{"formula": "Al1 Bi1 O6 Sc2", "sg": "R3", "xc": "MACE-MPA-0 (machine-learned potential)", "lowest optical phonon at the zone centre (negative if imaginary) [cm⁻¹]": 108.2}
{"formula": "In1 N3 Sc1 Y1", "sg": "P3m1", "xc": "DFT-PBEsol", "lowest optical phonon at the zone centre (negative if imaginary) [cm⁻¹]": 104.7, "mean electronic relative permittivity": 9.421, "mean lattice thermal conductivity at 300 K [W/(m K)]": 8.666, "lattice thermal conductivity across the c axis at 300 K [W/(m K)]": 9.490, "lattice thermal conductivity along the c axis at 300 K [W/(m K)]": 7.017, "mean lattice thermal conductivity at 300 K with a single isotope of each element [W/(m K)]": 8.671}
{"formula": "B32 LiGa", "case": "-2% biaxial strain in the (001) plane", "xc": "DFT-PBEsol", "lowest optical phonon at the zone centre (negative if imaginary) [cm⁻¹]": 175.0}
{"formula": "rhombohedral LaAlO3", "sg": "R-3c", "case": "+1% biaxial strain in the (0001) plane", "xc": "DFT-PBEsol", "lowest optical phonon at the zone centre (negative if imaginary) [cm⁻¹]": 56.11, "mean lattice thermal conductivity at 300 K [W/(m K)]": 8.058, "lattice thermal conductivity across the c axis at 300 K [W/(m K)]": 7.326, "lattice thermal conductivity along the c axis at 300 K [W/(m K)]": 9.521, "mean lattice thermal conductivity at 300 K with a single isotope of each element [W/(m K)]": 8.064, "measured": "unstrained LaAlO3 (R-3c): thermal conductivity 9 W/(m K) (295 K), thermal conductivity 0.32 W/(cm K), or 32 W/(m K) (single crystal, substrate at superconducting YBCO bolometer operating temperature)"}